Computed values

compound, symmetry, system, method, result, experimental value
Pt2Ag3, Immm, -, SevenNet-l3i5 (machine-learned potential), lowest optical-branch frequency at the BZ center (negative for an imaginary mode) 38.11 cm⁻¹, -
AlSbO4, P2/c, -, DFT (r2SCAN), formation energy -2.30 eV/atom, -
intermetallic UPb, I41/amd, -, DFT (r2SCAN), volume-normalized absorption cross section of a small nanosphere in water (400–700 nm) 12 μm²/μm³; volume-normalized absorption cross section of a small nanosphere in water (700–1350 nm) 4.5 μm²/μm³, -
monoclinic CaSi2O5, -, -, "revTPSS, Reuss's bound, as under hydrostatic pressure", K0 163 GPa, "bulk modulus 178.2 GPa (single crystal, single-crystal X-ray diffraction to 5.9 GPa)"
TlSb2Cl7, P-1, -, r2SCAN+rVV10, number of electrons in occupied 6s states per Tl atom 2.0; band center ε_6s − E_VBM of occupied Tl states -2.93 eV; number of electrons in occupied 6p states per Tl atom 0.7; number of electrons in occupied 5s states per Sb atom 1.9; band center ε_5s − E_VBM of occupied Sb states -7.00 eV; number of electrons in occupied 5p states per Sb atom 2.0, -
GdY7O12 (gadolinium yttrium oxide), I212121, -, DFT (r2SCAN), hull distance 1 meV/atom; crystal binding energy relative to isolated atoms 7.20 eV/atom; calculated density 5.37 g cm⁻³, -
Ba4Pt, R-3m, -, r2SCAN+rVV10, calculated density 4.68 g cm⁻³; energy relative to competing phases 35 meV/atom; crystal binding energy relative to isolated atoms 3.40 eV/atom; density of states at the Fermi level 0.69 per eV per atom, -
Y2Ir4AlGe3 (yttrium iridium aluminum germanide), P-4m2, -, DFT (r2SCAN), Fermi-level density of states g(EF) in the presence of SOC 0.53 per eV per atom, -
intermetallic MnPd2Pt5, I4/mmm, -, DFT (r2SCAN), electric field gradient (EFG) Vzz at manganese nuclei -0.52 ×10²¹ V/m²; electric field gradient asymmetry η at the manganese nucleus 0.00; magnitude of CQ(Mn) 4.16 MHz; highest NQR transition frequency for Mn 1.25 MHz; electric field gradient (EFG) Vzz at palladium nuclei 0.13 ×10²¹ V/m²; electric field gradient asymmetry η at the palladium nucleus 0.00, -
intermetallic Zr2AgAl2, P4/mbm, -, DFT (r2SCAN), shortest Ag–Al bond length 2.58 Å; minimum Al–Al interatomic distance 2.58 Å; shortest Zr–Al bond length 2.85 Å, -
B6As(0001)/SrN2O6(111), -, -, r2SCAN+rVV10, interfacial work of separation 2.16 J m-2; minimum interfacial distance 1.30 Å; dipole-induced potential shift at the interface -1.20 eV, -
CsSrHoCl6 (cesium strontium holmium chloride), P312, -, r2SCAN+rVV10, electron density-of-states effective mass 8.0 mₑ; electron effective density of states (Nc) at 300 K 5.6e+20 per cm³; energy distance from the lowest conduction band to the next 0.01 eV; effective mass (holes) 12 mₑ; density of states effective mass of holes 11 mₑ; hole effective density of states (Nv) at 300 K 9.5e+20 per cm³, -
CsAuF4, Immm, -, DFT (r2SCAN), "average high-frequency dielectric constant 2.508; n_avg (long-wavelength limit, mean over directions) 1.584", -
Li3As (lithium arsenide), P63/mmc, p-type conduction, HSE06 + spin-orbit coupling, "(PF/τ)_max (300 K, abs(S) ≥ 100 μV/K) 4.3 ×10¹⁰ W/(m K² s); (PF/τ)_max (600 K, abs(S) ≥ 100 μV/K) 23 ×10¹⁰ W/(m K² s)", -
Os4AlSi3 (osmium aluminum silicide), Im-3m, -, DFT (PBEsol), shear modulus 132 GPa; E-modulus 344 GPa, -
GdCo5P3 (gadolinium cobalt phosphide), Pnma, -, DFT (r2SCAN), shortest Co–P bond length 2.13 Å; shortest Gd–P bond length 2.79 Å, -